Calculated properties

tetragonal Ba₄Sc₃O₁₀ (No. 139) by r²SCAN => plasma frequency 1.56 eV, rms Fermi velocity 1.49 ×10⁵ m/s, resistivity times mean free path 32.4 ×10⁻¹⁶ Ω m², lowest plasma frequency 1.29 eV, highest plasma frequency 1.68 eV, resistivity times mean free path along best axis 28.3 ×10⁻¹⁶ Ω m²
monoclinic SrMgGe₂O₆ (No. 15) by r2SCAN shifted to the HSE06 gap => onset of direct absorption at 1 per μm 5.24 eV, calculated onset above band gap 0.22 eV, onset of direct absorption at 10 per μm 6.04 eV, direct absorption at 589 nm 0.00 per μm, efficiency of an ideal solar cell 0.5 μm thick by direct absorption 0.0 %
orthorhombic FrCsMnF₅ (No. 47) by r2SCAN+rVV10 (remark: doubtful) => hole mass (harmonic mean over directions) 2.677 m_e
orthorhombic Zr₄AuN₂ (No. 63) by r²SCAN => states at the Fermi level 0.41 per eV per atom
trigonal scandium oxysulphide (Sc₂O₂S) (No. 164), ε_biax = +3% in the (0001) plane, all other strains zero by DFT-LDA => calculated smallest direct gap 2.687 eV
cubic K₄HgNp₃O₁₂ (No. 229) by r2SCAN+U => mean Bader charge (K) 0.87 e, mean Bader charge (Hg) 1.19 e, mean Bader charge (Np) 2.82 e, mean Bader charge (O) -1.09 e
tetragonal ScPdIn₅ (No. 123) by r²SCAN => interband ε2 (3 eV) 18, interband ε2 (5 eV) 4.8
rhombohedral Y₈PdTe₄Se₃ (No. 166) by r2SCAN+rVV10 => nearest neighbours (Y–Pd) 2.78 Å, nearest neighbours (Y–Se) 2.88 Å, nearest neighbours (Y–Te) 3.08 Å
cubic Cr₄SnS₈ (No. 216) by r²SCAN (remark: may be too low, without LO-TO splitting) => highest phonon frequency 390 cm-1
Pb3ZnSTe3 (R3m) by r²SCAN (remark: doubtful: the gap is so narrow that the bands may be inverted) => mean electron effective mass 0.15 m_e
B-type AlP3O9 (P21/c) by r²SCAN => electron Frohlich coupling 2.05, electron polaron binding 200 meV, electron polaron mass 0.85 m_e, mean longitudinal polar phonon 95 meV
Sr2AgPuO6 (C2/m) by HSE => calculated band gap 2.1 eV
C4H9NO3 (P212121) by HSE => calculated band gap 7.0 eV
tetragonal Ba₅AgIn₄ (No. 123) by r²SCAN => volume 38 Å³/atom
tetragonal Rb₂CaYbBi₂ (No. 115) by r2SCAN+rVV10 => field gradient Vzz (Rb) 0.17 ×10²¹ V/m², field gradient's asymmetry (Rb) 0.67, quadrupole coupling size (Rb) 0.548 MHz, highest NQR line (Rb) 0.294 MHz, field gradient Vzz (Ca) 1.40 ×10²¹ V/m², field gradient's asymmetry (Ca) 0.00
monoclinic AsP (No. 12) by r2SCAN+rVV10 => elastic constant (C46) 30.5 GPa
Be2Sn2AsP3 (C2) by r2SCAN shifted to the HSE06 gap => refractive index at long wavelengths 3.14, electronic permittivity 9.87, refractive index at 589 nm 3.57, birefringence at long wavelengths 0.138, birefringence at 589 nm 0.234, onset of direct absorption at 1 per μm 2.35 eV
orthorhombic YSiH (No. 63), spin-orbit: if heavy by phonons alone in r2SCAN, at 300 K => phonon-limited resistivity at 300 K in r2SCAN, with any correction for spin-orbit coupling 18.02 μΩ cm, mean free path of electrons at 300 K in r2SCAN, with any correction for spin-orbit coupling 18.3 nm
monoclinic Tl₂BaSn₂S₄ (No. 12) by r2SCAN+rVV10 => field gradient Vzz (Sn) -12.3 ×10²¹ V/m², field gradient's asymmetry (Sn) 0.24
rhombohedral La₂Rh (No. 166) by r²SCAN (remark: the magnetic order is undecided) => largest atomic moment 0.04 μB, magnetisation 0.05 T, size of the spin polarisation at Fermi level 2 %
W3Cu on amorphous SiO2 by r²SCAN (remark: a learned potential made the glass) => effective work function 4.20 eV, work function of the parted electrode 4.26 eV, unrelaxed work of separation 1.62 J/m²
BaCO3 (Pmmn) by r²SCAN => volume 13 Å³/atom; vs observed: BaCO3 (Pnma): volume 15.19 Å³/atom (diffraction)
orthorhombic ZrNb₂P (No. 63) by r²SCAN => volume 18 Å³/atom
tetragonal HfCuGe (No. 139) by r²SCAN => resistivity times mean free path along worst axis 22.8 ×10⁻¹⁶ Ω m²
a-ZrO₂ covered by crystalline Mo₃Y by r2SCAN with HSE06 band edges (remark: a learned potential made the glass; doubtful) => hole barrier 4.319 eV
orthorhombic Na₂PdSe₂ (No. 36), n-type carriers by r2SCAN + spin-orbit coupling (remark: The undoped crystal's own electrons and holes change the coefficient by 10 μV/K or more up to 10¹⁹ per cm³ at 900 K, and the second set's often at heavier doping and lower temperature too. Those values hang on the gap, and on giving electrons and holes the same relaxation time. r2SCAN usually makes a gap too narrow. HSE06 gives these bands a gap of 1.54 eV) => Seebeck coefficient at 300 K (doping 1e+18 per cm³) -576 μV/K, Seebeck coefficient at 300 K (doping 1e+19 per cm³) -379 μV/K, Seebeck coefficient at 300 K (doping 1e+20 per cm³) -186 μV/K, Seebeck coefficient at 300 K (doping 1e+21 per cm³) -50 μV/K
cadmium germanium diphosphide chalcopyrite by optB88-vdW => calculated band gap 0.4 eV; vs observed: band gap 1.72 eV (chalcopyrite, 300 K, direct, undoped)
tetragonal Ba₂IrPd₃Sn₄ (No. 115) by r²SCAN => absorption of a small sphere in water (400 to 700 nm) 31 μm²/μm³, absorption of a small sphere in water (700 to 1350 nm) 5.5 μm²/μm³
KAuF4 (I4/mcm) by HSE => calculated band gap 4.6 eV
Ca2AgAu3Zn4 (P-4m2) by r²SCAN => unscreened plasma energy of free electrons 5.29 eV, least unscreened plasma energy over polarisations 4.25 eV, lowest plasmon 8.31 eV, plasmonic quality −ε1/ε2 at 633 nm 1.7, sunlight absorbed by an opaque piece 22 %, daylight through a 10 nm film 34 %
cassiterite (stannic oxide), nearest-neighbor V_Sn–V_O pair by r²SCAN (remark: v_O–v_Sn can rearrange into a lower defect) => transition level above valence band (-1/-2) 1.07 eV
hexagonal CdSe (10-10) on cubic PbS (111) by r2SCAN+rVV10 => work of separation 0.52 J/m², shortest distance across 2.62 Å, interface dipole 1.06 eV